Simulation summary

r2SCAN+rVV10 with HSE06 band edges gives Te on Zn's site in ZnMoTeO6 (P21212) (in the growth that favours it most) (remark: further charges may be stable) a formation energy with the Fermi level at midgap of 0.71 eV. r2SCAN shifted to the HSE06 gap predicts that CaAgAs (P63mc) has a RI (long-wavelength limit) of 3.60, a clamped-ion dielectric permittivity ε(∞) of 12.9, a real refractive index (589 nm) of 4.15, an optical birefringence (λ → ∞) of 0.500, a birefringence (λ = 589 nm) of 0.081 and a lowest photon energy with direct absorption coefficient α_dir ≥ 1 μm⁻¹ of 0.56 eV. r2SCAN gives LaAu9Sn2 (R-3m) an optical absorption per unit volume of a small spherical particle in water between 400 and 700 nm of 17 μm²/μm³ and an optical absorption per unit volume of a small spherical particle in water between 700 and 1350 nm of 4.9 μm²/μm³. r2SCAN predicts that famatinite Cu3SbS4 (I-42m, #121) (+0.8% equibiaxial strain in (100)) (remark: without LO-TO splitting) has a highest Γ-point phonon frequency of 314 cm^-1. In the lab, Cu3SbS4 (I-42m) shows a highest zone-centre phonon of 340 cm⁻¹ (nanostructure, micro-Raman).